hexagonal ReB2 by PET-OMAD-S (machine-learned potential) → entropy at 298.15 K 39.72 J/(mol K)
NiAs-type PtPb by PET-OMAD-S (machine-learned potential) → entropy at 298.15 K 99.48 J/(mol K)
HfTaCN [P4/mmm] by PBEsol → entropy at 298.15 K 84.96 J/(mol K)
wurtzite BP [P63mc], at 4 GPa by PBEsol → entropy at 298.15 K 19.650 J/(mol K); vs measured: BP (zincblende, F-43m) at ambient pressure: standard entropy = 26.8 J/(mol K) (298.15 K)
AlB2-type HfB2, at a pressure of 2.5 GPa by PBEsol → entropy at 298.15 K 41.19 J/(mol K); vs measured: HfB2 (P6/mmm) at ambient pressure: standard entropy = 10.2 cal/(mol K) (298 K)
NiAs-type SnCu by PBEsol → entropy at 298.15 K 78.50 J/(mol K)
Sc2AlN3 [I4/mmm] by PET-OMAD-S (machine-learned potential) → entropy at 298.15 K 91.92 J/(mol K)
PbSnS2 [R-3m] by PBEsol → entropy at 298.15 K 172.48 J/(mol K)
AgAl [P6_3/mmc] by PET-OMAD-S (machine-learned potential) → entropy at 298.15 K 69.86 J/(mol K)
GaAl2N3 [P3m1] by PBEsol → entropy at 298.15 K 74.22 J/(mol K)
NaZnAs [P4/nmm] by PET-OMAD-S (machine-learned potential) → entropy at 298.15 K 112.20 J/(mol K)
TiTaC2 [R-3m] by PBEsol → entropy at 298.15 K 64.72 J/(mol K)
Ti [P6/mmm], at a pressure of 6 GPa by PET-OMAD-S (machine-learned potential) → entropy at 298.15 K 28.48 J/(mol K); vs measured: Ti (α, P63/mmc) at ambient pressure: standard entropy = 30.63 J/(mol K) (298 K)
KBiS2 [R-3m] by PET-OMAD-S (machine-learned potential) → entropy at 298.15 K 153.00 J/(mol K)
BAl3As4 [R3m] by PET-OMAD-S (machine-learned potential) → entropy at 298.15 K 206.80 J/(mol K)
CdHgTe2 [P3m1] by PET-OMAD-S (machine-learned potential) → entropy at 298.15 K 206.08 J/(mol K)
AlB2-type TaB2 [P6/mmm] by PET-OMAD-S (machine-learned potential) → entropy at 298.15 K 48.45 J/(mol K); vs measured: standard entropy = 44.4 J/(mol K) (298 K)
CuAl3 [P4/mmm] by PET-OMAD-S (machine-learned potential) → entropy at 298.15 K 115.84 J/(mol K)
2H-AlN by PET-OMAD-S (machine-learned potential) → entropy at 298.15 K 21.24 J/(mol K); vs measured: standard entropy = 20.2 J/(mol K) (single crystal, 298 K)
zircon-type LuPO4, at a pressure of 3 GPa by PBEsol → entropy at 298.15 K 97.92 J/(mol K); vs measured: LuPO4 (I41/amd) at ambient pressure: standard entropy = 99.72 J/(mol K) (298.15 K, adiabatic calorimetry)
TaMo3 [P4/mmm] by PBEsol → entropy at 298.15 K 117.80 J/(mol K)
Ga3P2As [P3m1] by PET-OMAD-S (machine-learned potential) → entropy at 298.15 K 175.74 J/(mol K)
SiGe [P-6m2] by PET-OMAD-S (machine-learned potential) → entropy at 298.15 K 53.08 J/(mol K)
LiI [P63mc] by PBEsol → entropy at 298.15 K 82.70 J/(mol K), n∞ (orientational average) 1.814, birefringence n∥ − n⊥ relative to the optic axis 0.012; vs measured: LiI (Fm-3m): standard entropy = 86.78 J/(mol K) (298.15 K), refractive index = 1.96 (at 470 nm, Eu-activated)